Calculated properties

BaTaS3 [#194] by GGA-PBEsol → volume per atom 22.4 Å³ per atom [lab value: volume 23.31 Å³/atom (diffraction)]
V2CAl [#166] by GGA-PBEsol → volume per atom 11.9 Å³ per atom
27H-silicon carbide, [11-20] axis strained uniaxially by +1% by HSE06 → volume per atom 10.4 Å³ per atom [lab value: unstrained SiC (24-layer polytype, R3m): volume 10.37 Å³/atom (diffraction)]
BaRhCuSb2 [P4/nmm] by r²SCAN → volume per atom 23.5 Å³ per atom